First-principles data

With r2SCAN, we obtain for rhombohedral RbAgNi<sub>2</sub>F<sub>6</sub> [R32, rhombohedral] a volume of 12.8 Å³/atom.

With r2SCAN, we obtain for SmPd2In [Fm-3m] a volume of 19.9 Å³/atom.

With PBEsol, we obtain for orthorhombic TaVO<sub>5</sub> [Cmcm, orthorhombic] a volume of 15.9 Å³/atom. Experiment gives TaVO5 (Pnma) a volume of 16.19 Å³/atom (diffraction).

Calculations on (NO2)BrF6 [Cm] with PBE+D3 yield a volume of 16.0 Å³/atom.

With r2SCAN+rVV10, we obtain for orthorhombic BiCuSe<sub>2</sub> [Pnma, orthorhombic] a volume of 24.6 Å³/atom.

With r2SCAN+D4, we obtain for triclinic ordered Hf<sub>0.5</sub>Ti<sub>0.5</sub>Cl<sub>2</sub> [P1, triclinic] a volume of 22.4 Å³/atom.

With bond-order (force field), we obtain for cadmium telluride (+0.5% equibiaxial strain in (001)) a volume of 34.2 Å³/atom. When unstrained CdTe (F-43m) is measured, the volume is 34.01 Å³/atom (diffraction).

Calculations on orthorhombic AlB<sub>3</sub>As<sub>4</sub> [Imm2, orthorhombic] with PBE+D3(BJ) (remark: doubtful: it relaxed to a cell whose proportions differ from the given one's by over 8%) yield a volume of 19.3 Å³/atom.

Calculations on fluorite-type PtGa<sub>2</sub> [Fm-3m, cubic] with r2SCAN yield a volume of 17.4 Å³/atom. In the lab, it shows a volume of 17.21 Å³/atom (diffraction).

With MACE-MPA-0 (machine-learned potential), we obtain for cubic Fe<sub>3</sub>Ag [Pm-3m, cubic] a volume of 13.5 Å³/atom.

With PET-OMAD-S+D3(BJ) (machine-learned potential), we obtain for β-cristobalite silica [I-42d, tetragonal] (uniaxial strain ∥ [001]: -2%) a volume of 14.4 Å³/atom. When unstrained SiO2 (P3221) is measured, the volume is 12.57 Å³/atom (diffraction).

With r2SCAN, we obtain for monoclinic Ba<sub>4</sub>Bi<sub>2</sub>Sb<sub>2</sub>O<sub>11</sub> [Pm, monoclinic] a volume of 16.5 Å³/atom.